Within r²SCAN+SOC, trigonal Rb₃KAu₆S₅ (P31m) is found to have a r2SCAN+SOC band gap of 2.26 eV.
tetragonal BaSnF₄ (P4/nmm) was studied in r²SCAN+rVV10, where its B/G equals 1.73, its longitudinal sound velocity equals 3.41 km s⁻¹, its transverse wave speed cT equals 1.95 km s⁻¹, its Debye velocity equals 2.17 km s⁻¹, its ΘD equals 252 K and its minimum phonon thermal conductivity equals 0.62 W/m-K.
Within r²SCAN+rVV10, trigonal Ni₂GeTe₅ (P3̄m1) is found to have a ΔHf of -0.19 eV/atom.
Within r²SCAN+rVV10, triclinic C₁₄H₁₄CdCl₂N₂O₄ (P1̄) is found to have an energy separation between the two highest valence bands of 0.02 eV.
Within r²SCAN with HSE06 band edges, a v_Cu center in rhombohedral CuGePS (R3m) is found to have a trap level Et − Ev (0/−) of 0.05 eV and a trap depth Ec − Et (0/−) of 0.59 eV.
Within GGA-PBEsol, δ-WC is found to have a density of electronic states g(E) within roughly 0.2 eV on either side of the Fermi level of 0.146 states/eV per atom, a polycrystalline shear modulus in the Voigt-Reuss-Hill approximation of 296.8 GPa, a Young's modulus E in the Hill approximation of 717.4 GPa, a second-order elastic constant C11 of 738.6 GPa, a second-order elastic constant C12 of 243.3 GPa and a second-order elastic constant C13 of 189.6 GPa. When WC (P-6m2) is measured, the shear modulus is 270 GPa (298 K), the Young's modulus is 710 GPa, the C11 is 720 GPa (single crystal, ultrasonic pulse-echo), the C12 is 254 GPa (single crystal, ultrasonic pulse-echo) and the C13 is 267 GPa (single crystal).
cubic CaLaZnGe (F4̄3m) was studied in r²SCAN, where its real permittivity ε′ at 633 nm equals 6.4 and its imaginary part of the dielectric function at 633 nm equals 14.
trigonal Mg₄Pd₂Ag₃ (P3̄m1) was studied in r²SCAN, where its optical absorption per unit volume of a small spherical particle in water between 400 and 700 nm equals 34 μm²/μm³ and its optical absorption per unit volume of a small spherical particle in water between 700 and 1350 nm equals 0.99 μm²/μm³.
orthorhombic LaNiZn₂ (Cmcm) was studied in r²SCAN (remark: metallic, and in good metals electrons carry most of the heat), where its B/G equals 2.63, its longitudinal sound velocity equals 3.99 km s⁻¹, its transverse wave speed cT equals 2.01 km s⁻¹, its Debye velocity equals 2.25 km s⁻¹, its ΘD equals 254 K and its minimum phonon thermal conductivity equals 0.64 W/m-K.
MgSn2S2Se (Immm) was studied in HSE, where its calculated band-gap energy equals 0.45 eV.
Within r²SCAN, La4Cu3Si3Br (P-6m2) (remark: the magnetic order is undecided) is found to have a max. atomic moment of 0.09 μ_B, a μ0M of 0.06 T and an abs((N_↑ − N_↓)/(N_↑ + N_↓)) at EF of 32 %.
monoclinic NiWS₄ (P2/c) was studied in GGA-PBEsol, where its density of electronic states g(E) within roughly 0.4 eV on either side of the Fermi level equals 0.596 states/eV per atom.
CaAu9Bi2 (R-3m) was studied in r²SCAN, where its lightness (L*) equals 79, its CIE a* equals -2, its CIE b* equals 3 and its chroma (C*ab) equals 4.
Within HSE, BeHfTe (Cmcm) is found to have a calculated band-gap energy of 0.00 eV.
tetragonal TiCoPdSn (I4̄m2) was studied in r²SCAN, where its Co quadrupolar coupling magnitude equals 13.2 MHz, its highest zero-field quadrupole resonance frequency of the Co nuclei equals 2.84 MHz, its palladium electric field gradient (Vzz) equals 1.11 ×10²¹ V/m², its EFG asymmetry parameter η at the Pd site equals 0.00, its Pd quadrupolar coupling magnitude equals 17.7 MHz and its highest zero-field quadrupole resonance frequency of the Pd nuclei equals 5.31 MHz.
trigonal K₃WCl₂F₆ (P3̄m1) was studied in HSE, where its calculated band-gap energy equals 2.21 eV.